Simulation summary

Pb3S3Se2Sn2 [R3m]
functional: hybrid DFT (HSE06)
formation energy per atom: -0.49 eV/atom

Fe8MnPt3 [Pmmm]
functional: DFT-PBEsol
remark: not the ground state
formation energy per atom: -0.01 eV/atom

AuBrCl [P21/c]
functional: r²SCAN+rVV10
formation energy per atom: -0.25 eV/atom

ordered Hg0.2Cd0.8S [R3m]
functional: r²SCAN+rVV10
formation energy per atom: -0.67 eV/atom

B2Co7Sc3 [R-3m]
functional: DFT (r2SCAN)
formation energy per atom: -0.34 eV/atom

K6MgPbS12Sc4 [P2/m]
functional: hybrid DFT (HSE06)
formation energy per atom: -1.60 eV/atom

CrOScTe2 [P-1]
functional: DFT (r2SCAN)
formation energy per atom: -1.62 eV/atom

Cs2TlTcCl6 [Fm-3m]
functional: r²SCAN+rVV10
formation energy per atom: -1.61 eV/atom

LaTi2B2 [I4/mmm]
functional: DFT-PBEsol
formation energy per atom: -0.11 eV/atom

CuS3SrTb [Cmcm]
functional: DFT (r2SCAN)
formation energy per atom: -1.96 eV/atom

C2CsN5 [C2/c]
functional: DFT (r2SCAN)
formation energy per atom: 0.05 eV/atom

HgCdTeS [R3m]
functional: r²SCAN+rVV10
formation energy per atom: -0.39 eV/atom

AuPd5Ti2 [Pbam]
functional: DFT (r2SCAN)
formation energy per atom: -0.56 eV/atom

B2 ScRu [Pm-3m]
functional: PBE0
formation energy per atom: -0.69 eV/atom
measured: formation enthalpy -89 kJ/mol (powder, direct synthesis calorimetry)

BaCu3O5Sr [C2/m], C2/m order with 80% unlike pairs
functional: DFT-PBEsol
formation energy per atom: -1.53 eV/atom

Mg3Ni8U [R3m], no spin
functional: DFT (r2SCAN)
formation energy per atom: -0.19 eV/atom

Pd3NiSi2 [P-4m2]
functional: PET-OMat-S (machine-learned potential)
formation energy per atom: -0.55 eV/atom

BaPd5Ag7 [Imm2]
functional: DFT (r2SCAN)
formation energy per atom: -0.19 eV/atom

GaNO2Zn2 [Cmc21]
functional: DFT (r2SCAN)
formation energy per atom: -1.29 eV/atom

AsGaSZn [R3m]
functional: DFT (r2SCAN)
formation energy per atom: -0.68 eV/atom

FrScTe2 [P63/mmc]
functional: DFT (r2SCAN)
formation energy per atom: -1.44 eV/atom

Br8K6Mg [Fm-3m]
functional: DFT (r2SCAN)
formation energy per atom: -1.93 eV/atom

Bi2Sr9Te6 [Cmc21]
functional: r²SCAN+rVV10
formation energy per atom: -1.73 eV/atom

strontium stannate [R-3c]
functional: DFT (r2SCAN)
formation energy per atom: -2.48 eV/atom

Ba2O5Sb2 [Pnma]
functional: DFT (r2SCAN)
formation energy per atom: -2.28 eV/atom

LuInTeSe [Cm]
functional: WC
remark: doubtful: it includes the strain energy of another functional's geometry
formation energy per atom: -1.06 eV/atom

AuCa2MgN [P4/mmm]
functional: DFT-PBEsol
formation energy per atom: -0.73 eV/atom

O5Pr2S2Zr2 [I4/mmm]
functional: DFT (r2SCAN)
formation energy per atom: -3.47 eV/atom

Li5O6Tc [C2/m]
functional: DFT (r2SCAN)
formation energy per atom: -1.99 eV/atom

AsGe2La4 [I-42d]
functional: DFT (r2SCAN)
formation energy per atom: -1.16 eV/atom

FeMn [Pmmn]
functional: DFT (r2SCAN)
formation energy per atom: 0.05 eV/atom

B12LaSr [Fm-3m]
functional: DFT (r2SCAN)
formation energy per atom: -0.58 eV/atom